DFT results

Task: estimate the r2SCAN result for tetragonal zircon BiVO4 [I41/amd].
Answer: hole effective mass in the heaviest direction 1.90 mₑ, energy separation between the highest and second-highest valence bands at the VBM k-point 0.89 eV, closest approach in energy of the next band to the lowest conduction band in the vicinity of the CBM 0.34 eV, minimum VB1–VB2 splitting over states near the VBM 0.69 eV, splitting between the spin-up and spin-down conduction band minima 0.00 eV and energy separation between the VBM and the opposite-spin valence band edge 0.00 eV

As measured, SnSe (Pnma) has a hole mass of 0.35 m_e (photoemission).
Task: estimate the r²SCAN+rVV10 result for α-tin selenide.
Answer: hole effective mass in the heaviest direction 0.93 mₑ, energy separation between the highest and second-highest valence bands at the VBM k-point 0.51 eV, closest approach in energy of the next band to the lowest conduction band in the vicinity of the CBM 0.64 eV, minimum VB1–VB2 splitting over states near the VBM 0.00 eV, splitting between the spin-up and spin-down conduction band minima 0.00 eV and energy separation between the VBM and the opposite-spin valence band edge 0.00 eV

Q: What does r2SCAN give for trigonal Y2In4O9 [P-3c1]?
A: The hole effective mass in the heaviest direction is 12.23 mₑ, the energy separation between the highest and second-highest valence bands at the VBM k-point is 0.05 eV, the closest approach in energy of the next band to the lowest conduction band in the vicinity of the CBM is 0.71 eV, the minimum VB1–VB2 splitting over states near the VBM is 0.00 eV, the splitting between the spin-up and spin-down conduction band minima is 0.00 eV and the energy separation between the VBM and the opposite-spin valence band edge is 0.00 eV.

Q: What does r²SCAN+rVV10 give for hexagonal cesium calcium iodide [P63/mmc]?
A: The hole effective mass in the heaviest direction is 2.31 mₑ, the energy separation between the highest and second-highest valence bands at the VBM k-point is 0.11 eV, the closest approach in energy of the next band to the lowest conduction band in the vicinity of the CBM is 0.75 eV, the minimum VB1–VB2 splitting over states near the VBM is 0.02 eV, the splitting between the spin-up and spin-down conduction band minima is 0.00 eV and the energy separation between the VBM and the opposite-spin valence band edge is 0.00 eV.